{"compound": "Li2MgTl", "space_group": "#225", "method": "LDA", "density of states within about 0.2 eV of the Fermi energy [states/eV per atom]": 0.296, "average Fermi velocity [10⁵ m/s]": 10.07, "modulus of rigidity (Hill average) [GPa]": 22.17, "Young's modulus (Voigt–Reuss–Hill average) [GPa]": 54.79, "elastic tensor component C11 [GPa]": 44.85, "elastic tensor component C12 [GPa]": 29.43}
{"compound": "beta-FeB", "space_group": "Pnma", "method": "r²SCAN", "density of states within about 0.4 eV of the Fermi energy [states/eV per atom]": 0.566, "degree of spin polarisation around EF [%]": -38.98, "maximum local spin moment [Bohr magnetons]": 2.002, "observed": "ordered moment = 1.1 μB (for Fe, 4 K, magnetisation)"}